When merenskyite (palladium ditelluride) (+2.4% biaxial strain in the (0001) plane, other dimensions held) is calculated with DFT (PBEsol), the resistivity at 300 K is 22 μΩ cm. In the lab, unstrained PdTe2 (P-3m1) shows a resistivity of 23 μΩ cm (single crystal, 295 K, electrical transport). We ran DFT (PBEsol) on Mo3Ru2Al in P4/mmm (on the lattice of Ta3Ru2Al) and found that its mean distance to the nearest neighbour is 2.729 Å and its mean distance from the Mo site to its 12 nearest neighbours is 2.840 Å. When titanium orthosilicate in I-4m2, #119 is calculated with MACE-MPA-0 (machine-learned potential), the energy of formation is -3.0 eV per atom. We ran r²SCAN+rVV10 on Li3TlCl6 in C2/m, #12 and found that its lowest optical vibration is 84 cm⁻¹, its highest vibration at Γ, with the longitudinal shift is 391 cm⁻¹, its total width of the hyperbolic ranges is 242 cm⁻¹ and its lowest polar vibration is 87 cm⁻¹. We ran a learned potential, on a structure that the potential relaxed and DFT didn't on Ba3SnN in Cmme and found that its volume by a learned potential, on a structure that it relaxed and DFT didn't is 30.44 Å³ per atom, its formation energy by a learned potential, on a structure that it relaxed and DFT didn't is -0.521 eV per atom and its energy above rivals by a learned potential, on a structure that it relaxed and DFT didn't is 158 meV per atom. When AlB2-type yttrium diboride is calculated with DFT (r2SCAN), the density of states within about 0.2 eV of the Fermi level is 0.286 states/eV per atom, the mean Fermi velocity is 6.518 10⁵ m/s, the Drude plasma energy (mean over directions) is 5.202 eV, the Drude plasma energy (in the basal plane) is 5.386 eV, the Drude plasma energy (along c) is 4.811 eV and the resistivity times mean free path, ρλ (mean over directions) is 12.27 10⁻¹⁶ Ω m². We ran r²SCAN+rVV10 on BeHF in P21/c and found that its volume is 10 Å³ per atom. We ran MACE-MPA-0 (machine-learned potential) on Ga2BAs2Sb in I-4m2, #119 and found that its elastic constant C44 is 35.10 GPa, its Poisson's ratio (Hill average) is 0.324, its Vickers hardness (empirical estimate) is 3.883 GPa, its longitudinal speed of sound in a polycrystal is 4.269 km/s, its transverse speed of sound in a polycrystal is 2.180 km/s and its elastic Debye temperature is 261.2 K. When a 2D form of SnSSe in P2_1/m, #11 (2 layers) is calculated with MACE-MPA-0+D3(BJ) (machine-learned potential), the cleavage energy is 0.4 J/m². When boron fluoride oxide in P2_1, #4 is calculated with r²SCAN+D4, the density is 2.21 g/cm³. We ran r²SCAN+rVV10 on chromium antimony trisulfide in Pnma, #62 and found that its largest atomic moment is 2.75 μB, its magnetisation is 0.34 T and its lead of parallel spins over the best other order is 1 meV per magnetic atom. Measurements on it find an ordered moment of 2.37 μB (for Cr, neutron powder diffraction). When Sn2OF2 in C2/m, #12 (gap: G0W0, wavelength: 589, thickness: 500) is calculated with r²SCAN with independent particles and G0W0's gap, where absorption reaches 1 per μm (remark: by direct transitions alone, 0.12 eV above the indirect gap), the photon energy at which absorption reaches 1 per μm is 4.50 eV.